DFT results

TiSiSe (P4/nmm)
functional: DFT (PBEsol)
entropy S at T = 298.15 K: 71.79 J/(mol K)

LiPd2Sb (No. 225), element: Sb
functional: PBEsol, harmonic
PBEsol first phonon gap edge ratio (upper/lower, 1 if gapless): 1.31
phonon zero-point energy (ZPE) with the PBEsol functional: 30.7 meV per atom
harmonic lattice entropy at 298 K from PBEsol phonons: 149.6 J/(mol K)
average Sb vibrational frequency (PBEsol): 133 cm^-1
Sb-sublattice mean force constant with the PBEsol functional: 145 N/m
Sb RMS thermal displacement per Cartesian direction at 0 K from PBEsol: 0.0378 Å

ordered In0.5Ga0.5N (No. 160)
functional: DFT (PBEsol)
lowest optical-branch frequency at the BZ center (negative for an imaginary mode): 102.9 cm^-1
mean coefficient of linear thermal expansion at T = 300 K: 4.452 ppm/K
in-plane (⊥ c) coefficient of linear thermal expansion at 300 K: 5.104 ppm/K
CTE ∥ c at 300 K: 3.149 ppm/K
macroscopic Grüneisen parameter at 300 K: 0.877
molar heat capacity at constant pressure and 300 K: 37.86 J/(mol K)

Ga3BP4 (No. 215)
functional: PET-OMAD-S (machine-learned potential)
mean coefficient of linear thermal expansion at T = 300 K: 4.210 ppm/K
macroscopic Grüneisen parameter at 300 K: 0.620
molar heat capacity at constant pressure and 300 K: 166.24 J/(mol K)
entropy S at T = 298.15 K: 186.24 J/(mol K)

body-centered cubic Rb, at p = 6 GPa
functional: DFT-LDA
molar heat capacity at constant pressure and 300 K: 25.42 J/(mol K)
entropy S at T = 298.15 K: 60.13 J/(mol K)
lab value: Rb (Im-3m) at ambient pressure: heat capacity = 31.1 J/(mol K) (298 K), standard entropy = 76.78 J/(mol K) (298.15 K)

CaCu5-type LaCu5
functional: DFT (PBEsol)
lowest optical-branch frequency at the BZ center (negative for an imaginary mode): 30.47 cm^-1
mean coefficient of linear thermal expansion at T = 300 K: 14.10 ppm/K
macroscopic Grüneisen parameter at 300 K: 1.783
molar heat capacity at constant pressure and 300 K: 149.28 J/(mol K)
entropy S at T = 298.15 K: 222.90 J/(mol K)

ScReSi (P-62m)
functional: a learned potential, harmonic, on a structure that the potential relaxed and DFT didn't
upper-to-lower edge frequency ratio of the lowest phonon band gap (machine-learning potential, 1 if no gap): 1.07
ZPE (MLIP): 44.1 meV per atom
harmonic lattice entropy at 298 K from ML force field phonons: 78.0 J/(mol K)

NaTiSe2 (R-3m), double counting: fixed, kelvin: 600
functional: PBEsol+DMFT at 600 K with a fixed double counting
share of the density of states projected onto magnetic ions at the poorer gap edge in dynamical mean-field theory (0 if there is no gap or a wide band sets it): 0.0 %
electronic heat capacity coefficient by DMFT: 18.8 mJ/(mol K²)

BaGaSiH (No. 156)
functional: DFT (PBEsol)
lowest optical-branch frequency at the BZ center (negative for an imaginary mode): 116.8 cm^-1
mean coefficient of linear thermal expansion at T = 300 K: 12.34 ppm/K
in-plane (⊥ c) coefficient of linear thermal expansion at 300 K: 8.934 ppm/K
CTE ∥ c at 300 K: 19.14 ppm/K
macroscopic Grüneisen parameter at 300 K: 1.182
molar heat capacity at constant pressure and 300 K: 76.40 J/(mol K)

ScYN2 (No. 160)
functional: PET-OMAD-S (machine-learned potential)
lowest optical-branch frequency at the BZ center (negative for an imaginary mode): 118.1 cm^-1
mean coefficient of linear thermal expansion at T = 300 K: 3.239 ppm/K
macroscopic Grüneisen parameter at 300 K: 0.602
molar heat capacity at constant pressure and 300 K: 78.60 J/(mol K)
entropy S at T = 298.15 K: 77.36 J/(mol K)

Ti3NiH (No. 131), element: H
functional: a learned potential, harmonic, at constant volume, on a structure that the potential relaxed and DFT didn't
harmonic phonon heat capacity at 298 K calculated with a machine-learned potential: 94.5 J/(mol K)

ordered Ta0.75Nb0.25P (No. 5)
functional: DFT (PBEsol)
mean coefficient of linear thermal expansion at T = 300 K: 5.047 ppm/K
macroscopic Grüneisen parameter at 300 K: 1.402
molar heat capacity at constant pressure and 300 K: 43.16 J/(mol K)
entropy S at T = 298.15 K: 46.82 J/(mol K)

Sm3SbO7 (No. 38)
functional: r2SCAN, harmonic, at constant volume
harmonic heat capacity CV at 298 K (r2SCAN): 218 J/(mol K)

rutile-type SiO2
functional: DFT-LDA
lowest optical-branch frequency at the BZ center (negative for an imaginary mode): 216.9 cm^-1
mean coefficient of linear thermal expansion at T = 300 K: 3.675 ppm/K
in-plane (⊥ c) coefficient of linear thermal expansion at 300 K: 4.449 ppm/K
CTE ∥ c at 300 K: 2.127 ppm/K
macroscopic Grüneisen parameter at 300 K: 1.147
molar heat capacity at constant pressure and 300 K: 41.52 J/(mol K)
lab value: linear thermal expansion coefficient = 8 10⁻⁶/K (stishovite, along a, 291 to 773 K), linear thermal expansion coefficient = 4.1 10⁻⁶/K (stishovite, along c, 298 to 673 K), Grüneisen parameter = 1.35 (stishovite, 298 K), heat capacity = 42.48 J/(mol K) (stishovite, 300 K)

Mo3Te4 (No. 148), element: Te
functional: r2SCAN+rVV10, harmonic, at constant volume
harmonic heat capacity CV at 298 K (r2SCAN): 165.9 J/(mol K)

AcOsPO (No. 129)
functional: PET-MAD, quasi-harmonic to first order, at constant pressure (on a structure that the potential relaxed and DFT didn't)
heat capacity at constant pressure at 300 K by a learned potential: 89.2 J/(mol K)

GaP
functional: PET-OMAD-S (machine-learned potential)
mean coefficient of linear thermal expansion at T = 300 K: 4.856 ppm/K
macroscopic Grüneisen parameter at 300 K: 0.631
molar heat capacity at constant pressure and 300 K: 44.02 J/(mol K)
entropy S at T = 298.15 K: 54.14 J/(mol K)
lab value: linear thermal expansion coefficient = 5.3 10⁻⁶/K (zincblende, 300 K), Grüneisen parameter = 0.76 (high-temperature value, thermal expansion), heat capacity = 43.8 J/(mol K) (298 K), standard entropy = 52.3 J/(mol K) (cubic, 298 K)

LiInSe2 (R-3m)
functional: DFT (PBEsol)
entropy S at T = 298.15 K: 150.44 J/(mol K)
lab value: LiInSe2 (Pna21): standard entropy = 146.6 J/(mol K) (298.15 K, adiabatic calorimetry)

ordered Ta0.5Nb0.5Ir3 (No. 225)
functional: DFT (PBEsol)
mean coefficient of linear thermal expansion at T = 300 K: 5.846 ppm/K
macroscopic Grüneisen parameter at 300 K: 2.279
molar heat capacity at constant pressure and 300 K: 97.28 J/(mol K)
entropy S at T = 298.15 K: 134.40 J/(mol K)

LiAg2Si (No. 225)
functional: DFT (PBEsol)
lowest optical-branch frequency at the BZ center (negative for an imaginary mode): 104.9 cm^-1
mean coefficient of linear thermal expansion at T = 300 K: 20.77 ppm/K
macroscopic Grüneisen parameter at 300 K: 2.257
molar heat capacity at constant pressure and 300 K: 95.72 J/(mol K)
entropy S at T = 298.15 K: 136.68 J/(mol K)

LiZn3 (P63/mmc)
functional: DFT (PBE)
mean coefficient of linear thermal expansion at T = 300 K: 29.28 ppm/K
macroscopic Grüneisen parameter at 300 K: 1.877
molar heat capacity at constant pressure and 300 K: 97.84 J/(mol K)
entropy S at T = 298.15 K: 138.44 J/(mol K)

ZnO (No. 36)
functional: DFT (PBEsol)
mean coefficient of linear thermal expansion at T = 300 K: 3.116 ppm/K
macroscopic Grüneisen parameter at 300 K: 0.482
molar heat capacity at constant pressure and 300 K: 40.30 J/(mol K)
entropy S at T = 298.15 K: 45.34 J/(mol K)
lab value: ZnO (P63mc): Grüneisen parameter = 0.81, heat capacity = 41.1 J/(mol K) (298 K); ZnO (hexagonal, P63mc): linear thermal expansion coefficient = 6.77 10⁻⁶/K (298 to 1273 K); ZnO (zincite, P63mc): standard entropy = 43.9 J/(mol K) (298 K)

La2Rh3Ge4 (No. 63)
functional: a learned potential, quasi-harmonic to first order, at constant pressure, on a structure that the potential relaxed and DFT didn't
heat capacity at constant pressure at 300 K by a learned potential: 216.9 J/(mol K)

SrIrH7 (No. 19)
functional: r2SCAN+rVV10, harmonic
upper edge divided by lower edge of the lowest-frequency gap in the r2SCAN phonon spectrum (set to 1 without a gap): 2.24
E_ZPE (r2SCAN): 170.9 meV per atom
vib. entropy (298 K, r2SCAN): 134.1 J/(mol K)

RbScF4 (No. 36)
functional: r2SCAN+rVV10, harmonic, at constant volume
harmonic heat capacity CV at 298 K (r2SCAN): 129.6 J/(mol K)

B2 ScCu
functional: PET-OMAD-S (machine-learned potential)
mean coefficient of linear thermal expansion at T = 300 K: 13.72 ppm/K
macroscopic Grüneisen parameter at 300 K: 1.554
molar heat capacity at constant pressure and 300 K: 48.56 J/(mol K)
entropy S at T = 298.15 K: 74.00 J/(mol K)

HgV2O6 (No. 12)
functional: r2SCAN+D4, harmonic, at constant volume
harmonic heat capacity CV at 298 K (r2SCAN): 165.6 J/(mol K)

cubic Laves phase YCo2 (Fd-3m), double counting: fixed, kelvin: 600
functional: PBEsol+DMFT at 600 K with a fixed double counting, paramagnetic
DMFT gap in the paramagnetic phase: 0.0 eV
mass enhancement m*/m from DFT+DMFT: 1.7
Sommerfeld constant per formula unit calculated within DMFT: 14.4 mJ/(mol K²)
max. long-lived local moment mz (DMFT, PM phase): 0.4 μB
highest DMFT-calculated instantaneous local moment along the quantization axis: 1.51 μB
lab value: YCo2 (Fd-3m): band gap = 0 eV (a metal, no gap), Sommerfeld coefficient = 36.3 mJ/(mol K²)

alpha-AlF3 (R-3c)
functional: DFT (PBEsol)
lowest optical-branch frequency at the BZ center (negative for an imaginary mode): 97.31 cm^-1
mean coefficient of linear thermal expansion at T = 300 K: 20.32 ppm/K
in-plane (⊥ c) coefficient of linear thermal expansion at 300 K: 29.31 ppm/K
CTE ∥ c at 300 K: 2.342 ppm/K
macroscopic Grüneisen parameter at 300 K: 0.709
molar heat capacity at constant pressure and 300 K: 75.88 J/(mol K)
lab value: heat capacity = 75.122 J/(mol K) (298.15 K)

AgTaS3 (No. 63)
functional: r2SCAN, harmonic, at constant volume
harmonic heat capacity CV at 298 K (r2SCAN): 112.0 J/(mol K)

B2 RhGa
functional: r2SCAN, harmonic, at constant volume
harmonic heat capacity CV at 298 K (r2SCAN): 47.2 J/(mol K)

KF (No. 225)
functional: DFT (PBEsol)
mean coefficient of linear thermal expansion at T = 300 K: 32.61 ppm/K
macroscopic Grüneisen parameter at 300 K: 1.587
molar heat capacity at constant pressure and 300 K: 49.40 J/(mol K)
entropy S at T = 298.15 K: 66.48 J/(mol K)
lab value: linear thermal expansion coefficient = 34.8 10⁻⁶/K (300 K), Grüneisen parameter = 1.45 (298 K, thermal expansion), heat capacity = 48.56 J/(mol K) (277.66 K), standard entropy = 66.57 J/(mol K) (298 K)